Computed values

DFT-LDA predicts that Pd3Cu in P6_3/mmc has a volume of 13.5 Å³/atom.
r²SCAN predicts that LiMnTe2 in Fd-3m has a volume of 24.0 Å³/atom.
r²SCAN+D3(BJ) predicts that ordered CaGa1.5Al0.5 in Cm has a volume of 20.8 Å³/atom.
r²SCAN+rVV10 predicts that AgSnSbSe3 in P21/m has a volume of 25.9 Å³/atom.
r²SCAN+rVV10 predicts that ordered NiSb0.5P0.5 in P-6m2 has a volume of 14.7 Å³/atom.
PET-OMat-S (machine-learned potential) predicts that IrSi2 in I4/mcm has a volume of 14.5 Å³/atom.
HSE predicts that Nb2VC3 in P-3m1 has a volume of 10.3 Å³/atom.
MACE-MPA-0 (machine-learned potential) predicts that CuPt-ordered GaP0.5As0.5 ((0001) plane strained biaxially by +0.5%) has a volume of 22.4 Å³/atom.
GGA-PBEsol predicts that Ir3Ni in P-6m2 has a volume of 13.3 Å³/atom.
r²SCAN+U+rVV10 gives K2TlMoCl8 in P2/m a volume of 28.6 Å³/atom.
r²SCAN predicts that TiCrC2 in R-3m (treated as non-magnetic) has a volume of 9.1 Å³/atom.
GGA-PBEsol predicts that Pb3ZnSTe2Se in Pm (uniaxial strain ∥ [001]: -2.4%) has a volume of 29.3 Å³/atom.
PET-OMAD-S+D3(BJ) (machine-learned potential) predicts that ZrSe2Br2 in C2/m has a volume of 24.7 Å³/atom.
HSE gives Ta2CrFe in Fm-3m (+3% biaxial strain in the (001) plane) a volume of 14.9 Å³/atom.
r²SCAN gives ordered Mg0.25Cd0.25Hg0.5Te in P4mm a volume of 28.6 Å³/atom.
r²SCAN gives Sc2ZrPd in P4/mmm ((001) plane strained biaxially by +1%) a volume of 21.0 Å³/atom.
r²SCAN gives MnTe2 in Pnnm a volume of 28.5 Å³/atom. Experimentally, MnTe2 (Pa-3) has a volume of 27.89 Å³/atom (diffraction).
r²SCAN gives IrPtSi2 in P2_1/c (2/2 superlattice) a volume of 14.6 Å³/atom.
r²SCAN gives CrIr3 in Pm-3m (+0.75% uniaxial strain along [111]) a volume of 13.9 Å³/atom.
r²SCAN+rVV10 predicts that Bi4(P2S6)3 in P2_1/c has a volume of 23.8 Å³/atom.
HSE predicts that GdRu2 in Fd-3m (remark: not the ground state) has a volume of 17.7 Å³/atom.
r²SCAN gives NiRh3Zn2 in Cmmm a volume of 13.1 Å³/atom.
HISS predicts that Ru7Co in Fm-3m has a volume of 12.7 Å³/atom.
SCAN gives CaMgZn in I4mm a volume of 23.8 Å³/atom.
r²SCAN predicts that Bi2InS4F in C2/m has a volume of 23.4 Å³/atom.
r²SCAN gives TaFe2Rh in P4/mmm a volume of 13.6 Å³/atom.
r²SCAN gives NbTa4Mo in P-1 a volume of 17.6 Å³/atom.
HSE predicts that Ca3GeO5 in P-43m ((001) plane strained biaxially by -1.5%) has a volume of 14.3 Å³/atom.
GGA-PBEsol gives Hf6FeSe2 in P-62m a volume of 18.1 Å³/atom.
SevenNet-0 (machine-learned potential) predicts that ordered AlP0.5As0.5 in P1 has a volume of 22.1 Å³/atom.
r²SCAN+SOC predicts that Cd3SnS2Te2 in P3m1 (under an applied pressure of 6 GPa) has a volume of 28.2 Å³/atom.
r²SCAN+rVV10 predicts that NaLiSn2N2 in Pmc21 has a volume of 16.4 Å³/atom.